Computed values

r²SCAN+U+rVV10 predicts that Rb2V2HCl5 (space group Amm2) has a density of 3.10 g/cm³.
r2SCAN predicts that MgAl2SiN4 (space group Pc) has a density of 3.21 g/cm³, an energy above competing phases of 27 meV/atom and a cohesive energy of 5.56 eV/atom.
PBE gives trigonal Ti2C (space group R-3m) a lattice constant a of 3.084 Å, a lattice constant c of 14.46 Å, a density of 4.506 g/cm³, a mean distance to the nearest neighbour of 2.115 Å and a shortest distance between two atoms of 2.115 Å.
r2SCAN predicts that Ba2FeH6 (space group Fm-3m) has a theoretical band gap of 1.57 eV.
Experimentally, unstrained InP (sphalerite, F-43m) has a band gap of 1.35 eV (at Γ). PBE+D3 gives zinc blende InP (space group F-43m) (-1.5% strain applied along the [001] axis) a theoretical smallest direct gap of 0.596 eV.
LAK gives SiGe (space group Pmma) a theoretical smallest direct gap of 1.147 eV.
PBEsol predicts that Sb2AlNAs2 (space group I-4m2) has a lowest optical phonon at the zone centre (negative if imaginary) of -121.4 cm⁻¹.
r2SCAN gives Li2ZnZrO4 (space group Imm2) a net moment of 0.00 μB/atom.
r2SCAN gives HfNbC2 (space group P4/mmm) (1:1 superlattice) a resistivity times mean free path, ρλ (in the basal plane) of 10.86 10⁻¹⁶ Ω m², a resistivity times mean free path, ρλ (along c) of 8.980 10⁻¹⁶ Ω m², a Poisson's ratio (Hill average) of 0.196, a longitudinal speed of sound in a polycrystal of 7.353 km/s, a transverse speed of sound in a polycrystal of 4.521 km/s and an elastic Debye temperature of 652.1 K.
r2SCAN gives NaCu4S4 (space group P-3m1) a density of 4.33 g/cm³, an energy above competing phases of 65 meV/atom, a cohesive energy of 3.58 eV/atom and a states at Fermi level of 0.29 per eV per atom.
In experiments on MoSeCl3 (C2/c), the volume is 24.53 Å³/atom (293 K, diffraction). PBE gives MoSeCl3 (space group C2/c) a volume of 28.9 Å³/atom.
rev-vdW-DF2 predicts that Na2PdBr6 (space group P-31m) has a density of 3.88 g/cm³.